According to PBEsol+DMFT, CoGa2 (space group #225) has an electronic heat capacity coefficient γ of 6.498 mJ/(mol K²). At the r2SCAN meta-GGA level, barium iridate (BaIrO3) (space group #15) shows an energy above hull of 36 meV/atom, a cohesive energy of 5.33 eV/atom, a states at Fermi level of 0.40 per eV per atom, an unenhanced Sommerfeld coefficient of 4.65 mJ/(mol K²), a density of 9.15 g/cm³ and a formation energy with spin-orbit coupling of -1.820 eV/atom. As measured, BaIrO3 (C2/c) has a density of 9.17 g/cm³ (6H, crystallographic density). As measured, BaIrO3 (3C) has a Sommerfeld coefficient of 6.85 mJ/(mol K²) (low-temperature specific heat). At the r2SCAN+rVV10 level, Rb4MnPu3S8 (space group R-3m) shows an energy above hull of 21 meV/atom, a cohesive energy of 4.40 eV/atom, a states at Fermi level of 0.54 per eV per atom, an unenhanced Sommerfeld coefficient of 20.3 mJ/(mol K²), a density of 5.33 g/cm³ and a formation energy with spin-orbit coupling of -1.743 eV/atom. At the r2SCAN meta-GGA level, Ti4Co3 (space group #148) shows an energy above hull of 61 meV/atom, a cohesive energy of 4.99 eV/atom, a states at Fermi level of 0.72 per eV per atom, an unenhanced Sommerfeld coefficient of 11.83 mJ/(mol K²) and a density of 6.30 g/cm³. According to DFT (PBEsol), MgO (space group Fm-3m) has a mean linear thermal expansion coefficient at 300 K of 10.73 10⁻⁶/K, a mean Grüneisen parameter at 300 K of 1.569, a heat capacity at constant pressure at 300 K of 37.70 J/(mol K) and an entropy at 298.15 K of 27.48 J/(mol K). Experimentally, it has a linear thermal expansion coefficient of 13.5 10⁻⁶/K (average), a Grüneisen parameter of 1.55 (periclase, single crystal, 298 K), a heat capacity of 37.4 J/(mol K) (273 to 373 K, mean over range) and a standard entropy of 27 J/(mol K) (298.15 K, evaluated compilation). At the r2SCAN meta-GGA level, CaMgGa2Al2 (space group #164) shows an energy above hull of 74 meV/atom, a cohesive energy of 3.05 eV/atom, a states at Fermi level of 0.38 per eV per atom, an unenhanced Sommerfeld coefficient of 5.46 mJ/(mol K²) and a density of 3.57 g/cm³. At the r2SCAN meta-GGA level, CaRh2CuB (space group #123) shows an energy above hull of 100 meV/atom, a cohesive energy of 5.03 eV/atom, a states at Fermi level of 0.17 per eV per atom, an unenhanced Sommerfeld coefficient of 2.00 mJ/(mol K²) and a density of 7.52 g/cm³. At the PBEsol+DMFT level, the ScRuCoP2 (100) surface (space group #119) (thickness t = 3.8 Å) shows an electronic heat capacity coefficient γ of 7.850 mJ/(mol K²). According to r2SCAN+rVV10, CaMg2Sb2 (space group P-3m1) has a vibrational entropy (50 K) of 20.0 J/(mol K), a vibrational entropy (100 K) of 62.0 J/(mol K), a vibrational entropy (200 K) of 130.0 J/(mol K), a vibrational entropy (298 K) of 175.5 J/(mol K), a vibrational entropy (600 K) of 260.0 J/(mol K) and a vibrational entropy (1000 K) of 323.0 J/(mol K). At the r2SCAN meta-GGA level, Sr3Al2P4 (space group #15) shows an isochoric heat capacity (50 K) of 53.1 J/(mol K), an isochoric heat capacity (100 K) of 118.8 J/(mol K), an isochoric heat capacity (200 K) of 180.9 J/(mol K), an isochoric heat capacity (298 K) of 202.5 J/(mol K), an isochoric heat capacity (600 K) of 218.7 J/(mol K) and an isochoric heat capacity (1000 K) of 222.3 J/(mol K). According to r2SCAN meta-GGA, Ti3CAsN (space group #164) has an energy above hull of 67 meV/atom, a cohesive energy of 6.18 eV/atom, a states at Fermi level of 0.24 per eV per atom, an unenhanced Sommerfeld coefficient of 3.36 mJ/(mol K²) and a density of 5.68 g/cm³. At the PBEsol+DMFT at 600 K with a fixed double counting level, Y2Co2Al (space group #71) shows a magnetic ions' share of the states at the poorer edge of the gap by DMFT, taken as 0 if there is no gap or a wide band sets it of 0.00 % and an electronic heat capacity coefficient by DMFT of 19.20 mJ/(mol K²). At the PET-MAD, harmonic, at constant volume, on a structure that the potential relaxed and DFT didn't level, BiSc2Se5 (space group #12) shows a harmonic heat capacity at 298 K by a learned potential of 191.2 J/(mol K). According to r2SCAN meta-GGA, Mg3AuZn2 (space group #65) has an energy above hull of 75 meV/atom, a cohesive energy of 2.18 eV/atom, a states at Fermi level of 0.29 per eV per atom, an unenhanced Sommerfeld coefficient of 4.08 mJ/(mol K²), a density of 6.38 g/cm³ and a formation energy with spin-orbit coupling of -0.267 eV/atom. According to r2SCAN meta-GGA, FeNiP6 (space group #12) has an energy above hull of 0.0 meV/atom, a cohesive energy of 4.11 eV/atom, a states at Fermi level of 0.04 per eV per atom, an unenhanced Sommerfeld coefficient of 0.72 mJ/(mol K²) and a density of 4.32 g/cm³. According to r2SCAN, harmonic, at constant volume, Ti5O (space group #15) has a harmonic heat capacity at 298 K by r2SCAN of 129.0 J/(mol K). According to r2SCAN meta-GGA, Zn2MoO4(SeO3) (space group #4) has an isochoric heat capacity (50 K) of 50 J/(mol K), an isochoric heat capacity (100 K) of 107 J/(mol K), an isochoric heat capacity (200 K) of 173 J/(mol K), an isochoric heat capacity (298 K) of 208 J/(mol K), an isochoric heat capacity (600 K) of 252 J/(mol K) and an isochoric heat capacity (1000 K) of 265 J/(mol K). According to PBEsol+DMFT, TaPd (space group #129) has an electronic heat capacity coefficient γ of 2.318 mJ/(mol K²). According to a learned potential, harmonic, on a structure that the potential relaxed and DFT didn't, vanadium dioxyfluoride (VO2F) (space group #9) has a ratio of the lowest phonon gap's upper edge to its lower (1 if there is no gap) by a learned potential of 1.04, a zero-point energy by a learned potential of 75.5 meV per atom and a vibrational entropy at 298 K by a learned potential of 72.8 J/(mol K). At the r2SCAN meta-GGA level, YbNiAl (space group #189) shows an energy above hull of 33 meV/atom, a cohesive energy of 3.90 eV/atom, a states at Fermi level of 1.10 per eV per atom, an unenhanced Sommerfeld coefficient of 7.80 mJ/(mol K²), a density of 8.18 g/cm³ and a formation energy with spin-orbit coupling of -0.515 eV/atom. According to PBEsol+DMFT, Ru4FeAl3 (space group #123) (under uniaxial strain of -2.25% in the [001] direction, other dimensions fixed) has an electronic heat capacity coefficient γ of 21.888 mJ/(mol K²). According to r2SCAN meta-GGA, La2MgZn (space group P4/mmm) has an energy above hull of 37 meV/atom, a cohesive energy of 2.95 eV/atom, a states at Fermi level of 1.03 per eV per atom, an unenhanced Sommerfeld coefficient of 9.68 mJ/(mol K²) and a density of 5.31 g/cm³. At the r2SCAN meta-GGA level, TiMn2P12 (space group #15) shows an energy above hull of 5 meV/atom, a cohesive energy of 3.85 eV/atom, a states at Fermi level of 0.12 per eV per atom, an unenhanced Sommerfeld coefficient of 4.2 mJ/(mol K²) and a density of 3.93 g/cm³. According to r2SCAN meta-GGA, neodymium oxyhydride (NdHO) (space group #129) has an isochoric heat capacity (50 K) of 9.9 J/(mol K), an isochoric heat capacity (100 K) of 22.5 J/(mol K), an isochoric heat capacity (200 K) of 39.0 J/(mol K), an isochoric heat capacity (298 K) of 49.2 J/(mol K), an isochoric heat capacity (600 K) of 64.8 J/(mol K) and an isochoric heat capacity (1000 K) of 70.8 J/(mol K).